formula & space group & functional & cell volume per atom [Å³ per atom] & expt. \\
\hline
LaNiSb & F-43m & r²SCAN & 24.0 & - \\
Tl2SiSeS2 & P-1 & r²SCAN+rVV10 & 26.7 & - \\
NiVTeS3 & P2/m & r²SCAN+rVV10 & 19.3 & - \\
Ni$_{3}$InSn$_{5}$ & P6/mmm & r²SCAN & 20.7 & - \\
FeTeS & Pmn2$_{1}$ & r²SCAN & 17.3 & - \\
K2AcLaS4 & P2/m & GGA-PBEsol & 29.2 & - \\
Mg4S2SeTe & Pm & r²SCAN & 26.0 & - \\
Cs$_{2}$TcF$_{6}$ & P$\bar{3}$m1 & r²SCAN & 18.7 & volume 18.66 Å³/atom (200 K, diffraction) \\